Simulation summary

## brushite CaHPO4·2H2O
r²SCAN+rVV10 results
mean force-constant self-term for Ca: 138 N/m
mean force-constant self-term for H: 253 N/m
mean force-constant self-term for P: 1040 N/m
mean force-constant self-term for O: 430 N/m

## AgMnScCl6 (space group P-31c)
r²SCAN+U shifted to the HSE06 gap results
index of refraction at 589 nm for light polarized perpendicular to the c-axis: 1.92
refractive index along the c axis at 589 nm: 1.91

## Sb2O3 (space group P-421c)
DFT-PBEsol results
remark: without LO-TO splitting
ω_max(Γ): 650 1/cm
observed: Sb2O3 (Pccn): highest zone-centre phonon 683 cm⁻¹ (by Raman scattering)

## Ti2ZnGa3 (space group Cmmm)
DFT-PBEsol results
bulk elastic modulus: 121 GPa

## Ti2Au8Zn (space group C2/m)
DFT-r2SCAN results
orbital-resolved DOS at E_F for Ti 3d (eV⁻¹ per Ti atom): 1.39
orbital-resolved DOS at E_F for Au 5d (eV⁻¹ per Au atom): 0.085
orbital-resolved DOS at E_F for Zn 3d (eV⁻¹ per Zn atom): 0.006

## In2Te2Se (space group Cc)
r²SCAN+SOC results
electrical conductivity per relaxation time σ/τ of the undoped material in its most conductive direction at 600 K: 3.9e-05 ×10¹⁸ per Ω m s
electrical conductivity per relaxation time σ/τ of the undoped material in its most conductive direction at 900 K: 0.0034 ×10¹⁸ per Ω m s
relaxation-time-normalized conductivity at 600 K (undoped, second-highest principal value): 3.4e-05 ×10¹⁸ per Ω m s
relaxation-time-normalized conductivity at 900 K (undoped, second-highest principal value): 0.0033 ×10¹⁸ per Ω m s
undoped conductivity-to-relaxation-time ratio in the third most conductive principal direction at 600 K: 3.2e-05 ×10¹⁸ per Ω m s
undoped conductivity-to-relaxation-time ratio in the third most conductive principal direction at 900 K: 0.0028 ×10¹⁸ per Ω m s

## La3Zn2Sb3O14 (space group R-3m)
DFT-r2SCAN results
bulk elastic modulus: 166 GPa

## CaMn5I12 (space group C2/m)
r²SCAN+U+rVV10 results
hull distance: 7 meV/atom
mass per unit volume: 4.85 g/cc
ΔH_f (incl. SOC): -0.990 eV/atom

## MnScGaS4 (space group Pnma), T = 300 K
DFT-r2SCAN results
κ_lat (a axis): 2.3 W/m·K
b-direction phonon thermal conductivity k_ph: 3.4 W/m·K
κ_L,c: 3.6 W/m·K

## Cs2LiTlCl6 (space group Fm-3m)
r²SCAN+rVV10 results
V_zz at the Cs nucleus: 0.00 ×10²¹ V/m²
V_zz at the Li nucleus: 0.00 ×10²¹ V/m²
V_zz at the Tl nucleus: 0.00 ×10²¹ V/m²
V_zz at the Cl nucleus: 14.5 ×10²¹ V/m²
η of the EFG at Cl: 0.00
abs(C_Q) for Cl: 28.6 MHz

## I41md NbP(001)/I4/m Ga2Te5(101) stack
r²SCAN+rVV10 with HSE06 band edges results
remark: this method failed a lab check: a barrier's change between two metals on one substrate
n-type SBH: 1.10 eV

## InGaZnO4 (space group P2/m), substitutional tungsten impurity at the indium site neighboring interstitial fluorine, compositionally ordered alloy
DFT-r2SCAN results
remark: W_In(+3) may not be converged; F_i can rearrange into a lower defect
pair binding energy for (W_In-F_i)[2+] formed from W_In[3+] + F_i[-] (positive if bound): 1.44 eV

## Nb2Pd4Pt (space group C2/m)
DFT-r2SCAN results
bulk elastic modulus: 221 GPa

## Hf3Au (space group Pm-3n)
DFT-HSE06 results
calculated E_g: 0.00 eV

## CdZn3Se4 (space group Amm2)
r²SCAN+rVV10 and r²SCAN results
α_e: 0.375
electron polaron binding energy: 11 meV
effective mass of the electron polaron: 0.12 m0
Frohlich coupling strength for holes: 0.800
h⁺ polaron binding energy: 24 meV
effective LO phonon energy ħω_LO: 29 meV

## CaS (space group F-43m)
DFT-r2SCAN results
calculated E_g: 4.15 eV
observed: CaS (Fm-3m): band gap 4.4 eV (indirect)

## YAl7V24O72 (space group P-1)
DFT-r2SCAN results
ΔE_f: -2.67 eV/atom

## 3R-CuInO2, neutral oxygen-site vacancy, at the O-rich extreme
DFT-r2SCAN results
formation energy without structural relaxation: 4.57 eV
change in net magnetisation: 0.0 Bohr magnetons

## Ru3Al2Si3 (space group P-1)
HSE06+SOC results
intrinsic electrical conductivity divided by the relaxation time at 300 K: 1.5e-05 ×10¹⁸ per Ω m s
intrinsic electrical conductivity divided by the relaxation time at 600 K: 0.019 ×10¹⁸ per Ω m s
intrinsic electrical conductivity divided by the relaxation time at 900 K: 0.28 ×10¹⁸ per Ω m s

## IrCuAl2 (space group Cmme), substitutional cadmium impurity at the aluminum site (12-fold site), site fraction 1/24
DFT-r2SCAN results
remark: doubtful
substitution energy E_sub: 1.66 eV

## Pnma Sb2S3(100)/Cc Cu2SiSe3(010)
r²SCAN+rVV10 with HSE06 band edges results
VBO (Sb2S3 − Cu2SiSe3): -1.04 eV
CBO (Sb2S3 − Cu2SiSe3): -0.67 eV

## P63/mmc InSe(0001) on Pmn21 Ag3PSe4(010)
r²SCAN+rVV10 results
work of separation per unit area: 0.251 J/m²
shortest nearest-neighbor distance across the interface: 3.51 Å
dipole potential step across the interface: -0.0950 eV

## LaY2Pd9 (space group R-3m)
DFT-r2SCAN results
400–700 nm absorption cross section per volume of a sphere in water in the small-particle limit: 15 μm²/μm³
700–1350 nm absorption cross section per volume of a sphere in water in the small-particle limit: 4.2 μm²/μm³

## Fe2PSe3 (space group Pm)
DFT-r2SCAN results
average Fe Bader charge: 0.60 e
average P Bader charge: -0.20 e
average Se Bader charge: -0.33 e